DFT results

At the DFT (PBEsol) level, MnFe2Co3 [P4/mmm, #123] (ε_biax = +2.4% in the (110) plane) shows a net magnetic moment μ of 2.28 μB per atom. According to r2SCAN meta-GGA, PrRhC2 [Amm2, #38] has an elastic modulus c44 of 105 GPa, an elastic modulus c55 of 58.2 GPa and an elastic modulus c66 of 66.4 GPa. According to HSE06 hybrid DFT, a Ti atom occupying a Mo lattice site in 2H-moly disulfide (remark: shallow levels aren't counted) has a highest stable q of 0 e and a min. stable charge state of -2 e. According to r2SCAN meta-GGA, Sc2Ni12Ge7 [P-6, #174] has a Fermi-level density of states of 0.38 per eV per atom. At the BEEF-vdW level, SrSnSe2 [R-3m, #166] shows a volume of 30.8 A^3/atom. At the MS-B86bl level, MnPdGa2 [P4/mmm, #123] (remark: not the ground state) shows a D(E) averaged from about 0.2 eV below to about 0.2 eV above EF of 0.362 states/eV per atom, an average Fermi velocity of 4.964 10⁵ m/s, a spin polarization ratio near the Fermi energy of -28.22 % and a largest on-site spin moment of 2.457 μB. At the r2SCAN+rVV10 level, Zr2GeAs3 [P-4m2, #115] shows a ΔEf of -0.93 eV atom⁻¹. At the r2SCAN meta-GGA level, Y2AsS [R-3m] shows an incompressibility of 88 GPa. Experimentally, ZnPbF6 (R-3) has a volume of 13.86 Å³/atom (diffraction). At the MACE-MPA-0 (machine-learned potential) level, ZnPbF6 [R-3, #148] shows a volume of 15.5 A^3/atom. According to r2SCAN meta-GGA, Hf4MoPd3 [P4/mmm, #123] has a Hf 5d electron count per atom (filled states) of 2.9, a DOS-weighted average of E − EF over occupied Hf 5d states of -2.46 eV, a Mo 4d electron count per atom (filled states) of 5.5, a DOS-weighted average of E − EF over occupied Mo 4d states of -1.68 eV, a Pd 4d electron count per atom (filled states) of 9.2 and a DOS-weighted average of E − EF over occupied Pd 4d states of -3.99 eV. According to r2SCAN meta-GGA, Zr2MnIr [P4/mmm, #123] has a CIELAB lightness L* of 78, a CIELAB a* (+ red, − green) of 1, a CIELAB yellow-blue coordinate b* of 8 and a CIELAB chroma C* of 8. At the r2SCAN meta-GGA level, SrCa5S6 [C2/m] shows an average QTAIM charge of Sr of 1.51 e, an average QTAIM charge of Ca of 1.53 e and an average QTAIM charge of S of -1.52 e. At the r2SCAN+U level, Cr2SnGeO8 [C2/m] shows an elastic modulus c46 of 5.6 GPa. At the r2SCAN meta-GGA level, La4RuAg3 [P4/mmm, #123] shows a maximum sphere-projected spin moment of 0.43 μB. According to r2SCAN meta-GGA, La2Ni3AlGe4 [P-4m2] has an Al quadrupolar coupling magnitude of 4.42 MHz and a maximum aluminum nuclear quadrupole resonance (NQR) frequency of 1.33 MHz. At the r2SCAN+rVV10 level, a-Si0.62Al0.26Li0.12O1.69 (remark: a learned potential made the glass) shows an optical relative permittivity ε_opt of 2.32 and a static dielectric constant of 5.34. According to HSE06 hybrid DFT, K3ScPu2O9 [P-3m1] has a computed min. direct gap of 2.40 eV. At the HSE06 hybrid DFT level, a Sn atom occupying an In lattice site in CuIn3P2Te2 [P-4m2, #115] (Wyck. 1d, x/a = 0, y/b = 0, z/c = 0.5) shows a charge-state transition level (+/0) referenced to the VBM of 0.80 eV and a charge-state transition level (+/0) under the CBM of 0.00 eV. According to r2SCAN meta-GGA, chalcopyrite BeGeN2 has a Ge 4s electron count per atom (filled states) of 0.9, a mean energy of the filled germanium 4s states measured from the valence band edge of -9.13 eV, a Ge 4p electron count per atom (filled states) of 1.2, a mean energy of the filled germanium 4p states measured from the valence band edge of -4.00 eV, a N 2p electron count per atom (filled states) of 4.3 and a mean energy of the filled nitrogen 2p states measured from the valence band edge of -3.05 eV. At the HSE06 hybrid DFT level, a neutral vanadium-on-Ag antisite in K2AgVS4 [C2/c, #15] (supercell of 32 atoms) shows a computed maximum bandgap in the neighbourhood of the Fermi energy of 1.856 eV and a computed gap between the highest occupied and lowest unoccupied levels of 1.856 eV. According to HSE06 hybrid DFT, CsHoCdTe3 [Cmcm, #63] (remark: 4f levels left out) has a computed min. direct gap of 2.26 eV, a computed band gap in the presence of spin-orbit coupling of 1.94 eV and a computed direct gap Eg,dir with spin-orbit coupling included of 2.01 eV. According to r2SCAN meta-GGA, Nb4AlSnC2 [P-6m2, #187] has a position of the reflectivity dip of 570 nm and a R_min at the reflectivity dip of 45 %. According to HSE06 hybrid DFT, Cu3P2Se8 [P-3m1, #164] has a max abs(m) in Cu atomic spheres of 0.39 μB and a max abs(m) in Se atomic spheres of 0.15 μB. According to r2SCAN+rVV10, NdBi3O4Br4 [Amm2, #38] has an electron effective mass m* of 0.32 m0. According to DFT (PBEsol), Ba2ZrGeO6 [P4/mmm] has a lowest optical phonon frequency at Γ (imaginary shown as negative) of -140.4 cm⁻¹, an average high-frequency dielectric constant of 5.071, a static refractive index n(0) averaged over directions of 2.252 and a birefringence (ne − no) of -0.027. At the vdW-DF level, Ta2NbOs3Rh6 [C2/m] (remark: doubtful: it includes the strain energy of another functional's geometry) shows an E_mix (ref. TaOsRh2 and NbOsRh2, both P4/mmm) of -0.090 meV atom⁻¹. According to r2SCAN meta-GGA, the amorphous ZrO2/Pt3Si interface (remark: a learned potential made the glass) has a Φm of the separated electrode of 5.17 eV and an unrelaxed work of separation of 1.46 J m-2. At the r2SCAN meta-GGA level, a (001) film of MoNiB2 (about 13 Å thick (on the ordered crystal's own axes)) shows a D(E) averaged from about 0.2 eV below to about 0.2 eV above EF of 0.294 states/eV per atom. At the r2SCAN meta-GGA level, BaIn3Ga [Cmcm, #63] shows an elastic modulus c44 of 27.3 GPa, an elastic modulus c55 of 16.9 GPa and an elastic modulus c66 of 26.4 GPa. According to PBEsol+DMFT at 600 K with a fixed double counting, TiTaFe4SnGe [P4/mmm, #123] (double counting: fixed, bands: pbesol, kelvin: 600) has a proportion of states on the magnetic ions at the poorer edge of the DMFT band gap, defined as 0 if the gap is absent or set by a broad band of 0.00 %. At the HSE06 hybrid DFT level, Ag4(SO4)Te [P213, #198] shows a computed min. direct gap of 1.89 eV, a computed band gap in the presence of spin-orbit coupling of 1.74 eV and a computed direct gap Eg,dir with spin-orbit coupling included of 1.81 eV. At the rev-vdW-DF2 level, IrPt2Sn4(10-11) surface [R-3m, #166] (slab thickness = 10.9 Å) shows a D(E) averaged from about 0.2 eV below to about 0.2 eV above EF of 0.474 states/eV per atom.